{"compound": "thorite (ThSiO4)", "method": "PBEsol, quasi-harmonic to first order, at constant pressure", "PBEsol specific heat at constant pressure at 300 K [J/(mol K)]": 106.8}
{"compound": "NiAsSe", "space_group": "P2_13, cubic", "method": "GGA-PBEsol", "lowest optical-branch frequency at the BZ center (negative for an imaginary mode) [cm^-1]": 99.55, "direction-averaged CLTE at 300 K [10⁻⁶/K]": 9.666, "Grüneisen coefficient at a temperature of 300 K": 1.433, "isobaric heat capacity at 300 K [J/(mol K)]": 71.85, "S at 298.15 K [J/(mol K)]": 92.91}
{"compound": "rocksalt SnSe", "space_group": "Fm-3m, cubic", "method": "GGA-PBEsol", "direction-averaged CLTE at 300 K [10⁻⁶/K]": 20.61, "isobaric heat capacity at 300 K [J/(mol K)]": 51.14, "S at 298.15 K [J/(mol K)]": 94.08, "measured": "SnSe (Pnma): heat capacity = 47.44 J/(mol K) (polycrystal, 295 K, differential scanning calorimetry), standard entropy = 89.5 J/(mol K) (298.15 K)"}
{"compound": "2H-CuAlO2", "space_group": "P63/mmc", "method": "r2SCAN, harmonic, at constant volume", "harmonic heat capacity CV at 298 K (r2SCAN) [J/(mol K)]": 70.0}
{"compound": "Mg2AgAuSb2", "space_group": "P-4m2, tetragonal", "method": "PET-OMAD-S (machine-learned potential)", "direction-averaged CLTE at 300 K [10⁻⁶/K]": 18.21, "Grüneisen coefficient at a temperature of 300 K": 2.028, "isobaric heat capacity at 300 K [J/(mol K)]": 148.86, "S at 298.15 K [J/(mol K)]": 243.06}
{"compound": "Bi2O2S", "space_group": "Pnnm, orthorhombic", "system": "element: O", "method": "r2SCAN+D4, harmonic", "upper bound over lower bound of the lowest forbidden phonon frequency range (DFT-r2SCAN, 1 if there is none)": 1, "r2SCAN ZPE [meV/atom]": 40.5, "vibrational contribution to the entropy at 298 K using the r²SCAN functional [J/(mol K)]": 162.5, "harmonic heat capacity CV at 298 K (r2SCAN) [J/(mol K)]": 110.5, "mean vibration frequency of oxygen atoms with the r²SCAN meta-GGA [cm^-1]": 375}
{"compound": "NaSnAs", "space_group": "P6_3mc, hexagonal", "method": "GGA-PBEsol", "lowest optical-branch frequency at the BZ center (negative for an imaginary mode) [cm^-1]": 33.84, "direction-averaged CLTE at 300 K [10⁻⁶/K]": 18.89, "linear thermal expansivity normal to the c-axis at 300 K [10⁻⁶/K]": 13.83, "linear thermal expansion coefficient parallel to the c axis at 300 K [10⁻⁶/K]": 29.00, "Grüneisen coefficient at a temperature of 300 K": 1.086, "isobaric heat capacity at 300 K [J/(mol K)]": 73.59}
{"compound": "BaOs4As12", "space_group": "Im-3, cubic", "method": "a learned potential, quasi-harmonic to first order, at constant pressure, on a structure that the potential relaxed and DFT didn't", "molar heat capacity Cp at 300 K using a machine-learning force field [J/(mol K)]": 401}
{"compound": "tetragonal YPO4", "method": "GGA-PBEsol", "S at 298.15 K [J/(mol K)]": 93.60, "measured": "standard entropy = 93.84 J/(mol K) (298.15 K, experimental value quoted from Gavrichev et al. 2010)"}
{"compound": "TiNiB", "space_group": "Cmcm", "method": "PBEsol, harmonic, at constant volume", "harmonic lattice specific heat at 298 K computed with the PBEsol functional [J/(mol K)]": 57.6}
{"compound": "TiNbC2", "space_group": "P4/mmm, tetragonal", "method": "PET-OMAD-S (machine-learned potential)", "S at 298.15 K [J/(mol K)]": 61.32}
{"compound": "zinc-blende CdS", "space_group": "F-43m", "system": "at 2 GPa", "method": "GGA-PBE", "Grüneisen coefficient at a temperature of 300 K": 0.376, "isobaric heat capacity at 300 K [J/(mol K)]": 46.38, "S at 298.15 K [J/(mol K)]": 73.48, "measured": "CdS (P63mc) at ambient pressure: Grüneisen parameter = 0.61 (298 K); CdS (wurtzite, P63mc) at ambient pressure: heat capacity = 47.3 J/(mol K) (300 K), standard entropy = 71 J/(mol K) (298 K)"}
{"compound": "AlTiO3", "space_group": "Pnma", "method": "r2SCAN+U, harmonic", "ratio of upper to lower edge of the lowest phonon band gap (r2SCAN+U, 1 if no gap)": 1, "zero-point energy (r2SCAN+U) [meV/atom]": 80.4, "vibrational entropy at 298 K (r2SCAN+U) [J/(mol K)]": 69.5}
{"compound": "NaAlSi3O8", "space_group": "C2, monoclinic", "system": "element: Na", "method": "a learned potential, harmonic, on a structure that the potential relaxed and DFT didn't", "upper-to-lower edge frequency ratio of the lowest phonon band gap (machine-learning potential, 1 if no gap)": 1.17, "zero-point energy from a machine-learned potential [meV/atom]": 97.1, "vibrational entropy at 298 K by a learned potential [J/(mol K)]": 203, "centroid of the Na partial VDOS from a machine-learned force field (MLFF) [cm^-1]": 136, "measured": "NaAlSi3O8 (albite, P-1): standard entropy = 49.51 cal/(mol K) (298 K)"}
{"compound": "Tl4Te3", "space_group": "I-43d, cubic", "method": "a learned potential, quasi-harmonic to first order, at constant pressure, on a structure that the potential relaxed and DFT didn't", "molar heat capacity Cp at 300 K using a machine-learning force field [J/(mol K)]": 187.6}
{"compound": "ordered In0.75Ga0.25As", "space_group": "P-4m2, tetragonal", "method": "GGA-PBEsol", "lowest optical-branch frequency at the BZ center (negative for an imaginary mode) [cm^-1]": 47.91, "direction-averaged CLTE at 300 K [10⁻⁶/K]": 5.564, "Grüneisen coefficient at a temperature of 300 K": 0.660, "isobaric heat capacity at 300 K [J/(mol K)]": 47.54, "S at 298.15 K [J/(mol K)]": 75.60}
{"compound": "PtCuAl2", "space_group": "P-6m2, hexagonal", "method": "PET-OMAD-S (machine-learned potential)", "S at 298.15 K [J/(mol K)]": 133.12}
{"compound": "Ba3Hf2Ta2O12", "space_group": "P-4m2, tetragonal", "method": "PET-OMAD, quasi-harmonic to first order, at constant pressure (on a structure that the potential relaxed and DFT didn't)", "molar heat capacity Cp at 300 K using a machine-learning force field [J/(mol K)]": 391}
{"compound": "Sr2NCl", "space_group": "R-3m, rhombohedral", "method": "GGA-PBEsol", "S at 298.15 K [J/(mol K)]": 129.72}
{"compound": "ordered Sc0.25Al0.75N", "space_group": "Pm-3m, cubic", "method": "GGA-PBEsol", "direction-averaged CLTE at 300 K [10⁻⁶/K]": 8.866, "Grüneisen coefficient at a temperature of 300 K": 1.998, "isobaric heat capacity at 300 K [J/(mol K)]": 36.04, "S at 298.15 K [J/(mol K)]": 26.72}
{"compound": "CaF2", "space_group": "Fm-3m, cubic", "system": "under 8 GPa", "method": "GGA-PBEsol", "lowest optical-branch frequency at the BZ center (negative for an imaginary mode) [cm^-1]": 304.2, "direction-averaged CLTE at 300 K [10⁻⁶/K]": 12.21, "Grüneisen coefficient at a temperature of 300 K": 1.564, "isobaric heat capacity at 300 K [J/(mol K)]": 64.47, "S at 298.15 K [J/(mol K)]": 61.29, "measured": "CaF2 (Fm-3m) at ambient pressure: linear thermal expansion coefficient = 19.5 10⁻⁶/K, Grüneisen parameter = 1.83; CaF2 (fluorite, Fm-3m) at ambient pressure: heat capacity = 66.3 J/(mol K) (273 K), standard entropy = 68.9 J/(mol K) (298 K)"}
{"compound": "K2Li2TeS", "space_group": "Imma, orthorhombic", "method": "PET-OMAD-S (machine-learned potential)", "direction-averaged CLTE at 300 K [10⁻⁶/K]": 33.72, "Grüneisen coefficient at a temperature of 300 K": 1.376, "isobaric heat capacity at 300 K [J/(mol K)]": 144.48, "S at 298.15 K [J/(mol K)]": 210.00}
{"compound": "CoNiBeSi", "space_group": "F-43m, cubic", "method": "r2SCAN, harmonic, at constant volume", "harmonic heat capacity CV at 298 K (r2SCAN) [J/(mol K)]": 82.4}
{"compound": "In2AlN3", "space_group": "P3m1", "method": "GGA-PBEsol", "S at 298.15 K [J/(mol K)]": 114.42}
{"compound": "AlB2-type NbB2", "space_group": "P6/mmm, hexagonal", "method": "PET-OMAD-S (machine-learned potential)", "direction-averaged CLTE at 300 K [10⁻⁶/K]": 8.381, "Grüneisen coefficient at a temperature of 300 K": 2.077, "isobaric heat capacity at 300 K [J/(mol K)]": 50.73, "S at 298.15 K [J/(mol K)]": 40.71, "measured": "linear thermal expansion coefficient = 8 10⁻⁶/K, heat capacity = 48 J/(mol K) (hexagonal), standard entropy = 39 J/(mol K) (298 K)"}
{"compound": "NaCl-type KI", "system": "under 4 GPa", "method": "PET-OMAD-S (machine-learned potential)", "direction-averaged CLTE at 300 K [10⁻⁶/K]": 20.11, "Grüneisen coefficient at a temperature of 300 K": 1.596, "isobaric heat capacity at 300 K [J/(mol K)]": 50.04, "S at 298.15 K [J/(mol K)]": 93.14, "measured": "KI (Fm-3m) at ambient pressure: linear thermal expansion coefficient = 42.6 10⁻⁶/K (313 K), Grüneisen parameter = 1.63 (298.15 K, thermodynamic), heat capacity = 13.16 cal/(mol K) (298 K), standard entropy = 106.32 J/(mol K) (298.15 K)"}
{"compound": "calcite-type MgCO3", "method": "GGA-PBEsol", "direction-averaged CLTE at 300 K [10⁻⁶/K]": 10.88, "Grüneisen coefficient at a temperature of 300 K": 1.322, "isobaric heat capacity at 300 K [J/(mol K)]": 76.50, "S at 298.15 K [J/(mol K)]": 65.45, "measured": "linear thermal expansion coefficient = 11 10⁻⁶/K (calcite, single value for anisotropic crystal), Grüneisen parameter = 1.32 (magnesite, 298 K), heat capacity = 75.5 J/(mol K) (298.15 K, evaluated table of thermochemical data), standard entropy = 65.7 J/(mol K) (298 K)"}
{"compound": "NaLaS4", "space_group": "P4/nbm, tetragonal", "system": "element: Na", "method": "PBEsol, harmonic", "ratio of upper to lower edge frequency of the lowest phonon band gap (PBEsol, 1 if no gap)": 1.84, "E_ZPE from PBEsol phonons [meV/atom]": 34.6, "PBEsol vibrational entropy S_vib at 298 K [J/(mol K)]": 196.8, "Na-projected mean phonon frequency from PBEsol [cm^-1]": 124, "mean force constant of Na (PBEsol) [N/m]": 23, "1D u_rms (Na, 0 K, PBEsol) [Å]": 0.0805}
{"compound": "ZrV2H3", "space_group": "Cc, monoclinic", "system": "element: H", "method": "a learned potential, harmonic, at constant volume, on a structure that the potential relaxed and DFT didn't", "harmonic heat capacity at 298 K by a learned potential [J/(mol K)]": 74.4}
{"compound": "BiCl3", "space_group": "P-3, trigonal", "method": "a learned potential, harmonic, at constant volume, on a structure that the potential relaxed and DFT didn't", "harmonic heat capacity at 298 K by a learned potential [J/(mol K)]": 94.4, "measured": "BiCl3 (phase not stated): heat capacity = 100.4 J/(mol K) (298.15 K)"}
{"compound": "Rb6Te2Se", "space_group": "Immm, orthorhombic", "method": "PET-OMAD-S (machine-learned potential)", "direction-averaged CLTE at 300 K [10⁻⁶/K]": 31.83, "Grüneisen coefficient at a temperature of 300 K": 1.451, "isobaric heat capacity at 300 K [J/(mol K)]": 231.57, "S at 298.15 K [J/(mol K)]": 489.78}
{"compound": "LaRu2P2", "space_group": "I4/mmm, tetragonal", "method": "r2SCAN, quasi-harmonic to first order, at constant pressure", "CP (r²SCAN, T = 300 K) [J/(mol K)]": 114.5}